Calculated properties

r2SCAN+rVV10 run on rhombohedral Bi₂CuUS₆ (No. 146) finished: atomic volume = 24.9 Å³/atom
r²SCAN run on trigonal Ba₄Ir₂O₉ (No. 164) finished: atomic volume = 15.9 Å³/atom
CHGNet 0.3.0 (machine-learned potential) run on rhombohedral B₅PAsSb₃ (No. 160), (101̄0) in-plane biaxial strain of -1.5% finished: atomic volume = 15.9 Å³/atom
r²SCAN run on chalcopyrite MgSnAs2 (I-42d) finished: atomic volume = 27.6 Å³/atom
r²SCAN run on Tb4Si2O7S3 (I41/amd) finished: atomic volume = 14.6 Å³/atom; vs experiment: volume = 14.74 Å³/atom (diffraction)
r²SCAN run on cubic Sr₄Fe₆O₁₂Te (No. 217) finished: atomic volume = 19.7 Å³/atom
r2SCAN+U run on orthorhombic Sr₂La₂Cu₃FeO₁₀ (No. 55) finished: atomic volume = 12.6 Å³/atom
PET-OMat-S (machine-learned potential) run on orthorhombic IrRu₃ (No. 65) finished: atomic volume = 14.0 Å³/atom
r²SCAN run on orthorhombic LiTiON (No. 59) finished: atomic volume = 9.1 Å³/atom
GGA-PBEsol run on BaMg2As2 (I4/mmm) finished: atomic volume = 25.1 Å³/atom
r²SCAN run on monoclinic Ti₆C₂O₃N (No. 12) finished: atomic volume = 9.9 Å³/atom
r2SCAN+rVV10 run on monoclinic ThSe₂Cl₂ (No. 12) finished: atomic volume = 29.4 Å³/atom
r²SCAN run on tetragonal MgCrRu₂ (No. 123) finished: atomic volume = 13.8 Å³/atom
PET-MAD-S 1.6 (machine-learned potential) run on orthorhombic Ga₄Al₃P₂As₅ (No. 44), P = 2 GPa finished: atomic volume = 21.5 Å³/atom
r2SCAN+rVV10 run on hexagonal PbO (No. 186) finished: atomic volume = 21.0 Å³/atom; vs experiment: PbO (P4/nmm): volume = 19.83 Å³/atom (295 K, diffraction)
r2SCAN+rVV10 run on rhombohedral CaCdO₂ (No. 166) finished: atomic volume = 13.2 Å³/atom
MS2 run on α-MoSi2 (I4/mmm) finished: atomic volume = 13.3 Å³/atom; vs experiment: volume = 13.42 Å³/atom (diffraction)
r2SCAN+rVV10 run on trigonal TaHSe (No. 164) finished: atomic volume = 14.6 Å³/atom
GGA-PBEsol run on tetragonal Cu₂MnHfS₄ (No. 121), (010) in-plane biaxial strain of +1% finished: atomic volume = 19.5 Å³/atom
r²SCAN run on orthorhombic KAuHg (No. 62) finished: atomic volume = 27.6 Å³/atom
rVV10 run on triclinic Au₄Se₄BrCl₃ (No. 1) finished: atomic volume = 27.5 Å³/atom
PET-MAD-S 1.6 (machine-learned potential) run on tetragonal LiCu₂BiS₄ (No. 121), (001) in-plane biaxial strain of -1.5% finished: atomic volume = 20.7 Å³/atom
r2SCAN+rVV10 run on trigonal HgU₂I₆ (No. 162) finished: atomic volume = 47.6 Å³/atom
PET-OMAD-S (machine-learned potential) run on trigonal TaSiGe (No. 151), -0.8% strain applied along the [0001] axis finished: atomic volume = 15.0 Å³/atom
r²SCAN run on monoclinic wolframite ScNbO₄ finished: atomic volume = 11.6 Å³/atom
SevenNet-0 (machine-learned potential) run on hexagonal Cr₂AlB (No. 194), +0.8% strain applied along the [112̄0] axis finished: atomic volume = 10.9 Å³/atom
r²SCAN run on trigonal RhSn₄ (No. 152) finished: atomic volume = 23.3 Å³/atom
r2SCAN+rVV10 run on orthorhombic Ba₂LuInTe₅ (No. 36) finished: atomic volume = 36.0 Å³/atom
r²SCAN run on SrHf0.25Zr0.75O3 (I4/mcm), random alloy (remark: The cell didn't keep the structure that is given, since the atoms of one kind of site moved 0.36 Å together, so its values are those of a distorted form) finished: atomic volume = 13.9 Å³/atom
r2SCAN+D3(BJ) run on monoclinic KRbTl₂O₂ (No. 8), (010) in-plane biaxial strain of -2.4% finished: atomic volume = 23.2 Å³/atom
r2SCAN-L run on cubic PrB₆ (No. 221) finished: atomic volume = 10.1 Å³/atom; vs experiment: volume = 10.00 Å³/atom (diffraction)
r2SCAN+rVV10 run on triclinic MnAs₄ (No. 2) finished: atomic volume = 17.9 Å³/atom